ZrCd [P4/mmm] by DFT-PBEsol -> logarithmically averaged phonon energy ħω_log 12.6 meV, electron–phonon coupling constant times mean square phonon energy 82 meV²
tetragonal Cu2ICl [P-4m2] by r2SCAN+rVV10 -> ρ 5.30 g/cm^3, E_coh 3.11 eV/atom
orthorhombic Ag5PS4Cl2 [Amm2] by DFT-r2SCAN -> ρ 4.94 g/cm^3, E_hull (compound itself excluded from the hull) -10 meV atom⁻¹, E_coh 3.08 eV/atom
altaite (PbTe) by DFT-PBE -> calculated Eg (direct) 0.779 eV; vs experiment: smallest direct gap 0.32 eV (rocksalt, 300 K, direct)
tetragonal TiSiSe [P4/nmm] by DFT-r2SCAN (remark: doubtful: it relaxed to a cell whose proportions differ from the given one's by over 8%) -> E_f -0.94 eV/atom
trigonal Na3InCl6 by DFT-PBE -> calculated smallest direct gap 3.80 eV
monoclinic Mn5O2(BO3)2 [C2] by r2SCAN+U -> total magnetic moment per atom 0.00 μ_B/atom
brucite MgH2O2 [P-3m1] by PBE+D3(BJ) -> calculated energy gap 4.59 eV
MgB12C2 [Imma] by DFT-r2SCAN -> E_f -0.19 eV/atom
orthorhombic CaGaAl [Pnma], wavelength: 260, thickness: 10 by DFT-r2SCAN -> lowest principal plasma energy 2.10 eV, ratio of the second-largest to the largest principal plasma energy 0.94, reflectivity at 260 nm 61 %, localized surface plasmon resonance quality factor −ε1/ε2 at 260 nm 1.07, lightness in CIE L*a*b* colour space 81, redness (a*) -2
B3 ZnO, at 6 gigapascals by revPBE+D3(BJ) -> directionally averaged hole effective mass (harmonic mean) 0.433 m0; vs experiment: ZnO (wurtzite, P63mc) at ambient pressure: hole mass 0.59 m_e
rhombohedral Ca2SbF4 [R-3m] by DFT-r2SCAN -> ρ 3.85 g/cm^3, E_hull (compound itself excluded from the hull) 43 meV atom⁻¹, E_coh 5.06 eV/atom
AuCu3-type YPt3 by DFT-PBEsol -> calculated energy gap 0.00 eV
rhombohedral As2Se3 [R-3m] by DFT-r2SCAN -> electron band mass 0.16 m0; vs experiment: As2Se3 (phase not stated): electron mass 0.36 m_e
cubic Th3InN [Pm-3m] by DFT-r2SCAN -> K0 99 GPa
monoclinic Y2Te3 [C2/m] by r2SCAN+rVV10 -> volume 35.0 Å³ per atom
orthorhombic InBr2 [Pnna] by r2SCAN+rVV10 -> calculated energy gap 2.26 eV
tetragonal KLiZnO2 [I-4m2] by r2SCAN+rVV10 -> ρ 3.68 g/cm^3, E_hull (compound itself excluded from the hull) 33 meV atom⁻¹, E_coh 3.70 eV/atom
cubic LiMgNiSb [F-43m] by DFT-r2SCAN -> resistivity ρ at 300 K 33.1 uOhm cm
triclinic NaMoS2 [P-1] by DFT-r2SCAN -> E_f -1.07 eV/atom
FrCuF3 [C2221] by DFT-r2SCAN -> E_f -2.31 eV/atom
white tin (Sn) by DFT-PBEsol -> frequency of the lowest Γ-point optical mode (negative values denote imaginary frequencies) 44.30 1/cm, ρab (phonon-limited, 300 K) 8.638 uOhm cm, e-ph resistivity at 300 K (I ∥ c) 14.05 uOhm cm, e-ph coupling constant 0.786, electron mean free path at 300 K 9.091 nm; vs experiment: resistivity 9.9 μΩ cm (tetragonal, single crystal, in the basal plane, 293 K), resistivity 13.1 μΩ cm (single crystal, along c, at normal temperature), electron–phonon coupling constant 0.6 (by McMillan's formula, inverted McMillan formula from Tc and the Debye temperature)
cubic Cs2NaFeF6 by DFT-PBE -> volume 17.6 Å³ per atom; vs experiment: volume 16.68 Å³/atom (diffraction)
rhombohedral Zr3GeO7 [R3m] by DFT-r2SCAN -> total magnetic moment per atom 0.00 μ_B/atom